Calculated properties

Compound & Space group & System & Functional & Volume [Å³/atom] & lab value \\
\hline
Tl4V2O7 & #164 & - & r²SCAN & 18.3 & volume 18.17 Å³/atom (293 K, diffraction) \\
Rb2MnGeS4 & #121 & - & r²SCAN & 25.9 & - \\
Ba2Pd4Sn3Ge & #115 & - & r²SCAN & 23.8 & - \\
Ba2La2Se5 & Cmce & - & r²SCAN+rVV10 & 30.2 & - \\
TiZrS3Se & #8 & - & rVV10 & 22.1 & - \\
Fe2Zn & #63 & - & r²SCAN & 12.1 & - \\
CdSiAs2 & #38 & - & PBEsol & 24.4 & - \\
PdTa2O7 & P21/c & - & r²SCAN+rVV10 & 11.4 & - \\
MgSi(P0.25As0.75)2 & #122 & random substitutional alloy & r²SCAN & 22.7 & - \\
Ba4Ir3Ag & #6 & - & r²SCAN & 30.9 & - \\
ZrRh2Zn & #123 & - & r²SCAN & 15.2 & - \\
Ba4Bi3MnO12 & #229 & - & r²SCAN & 15.3 & - \\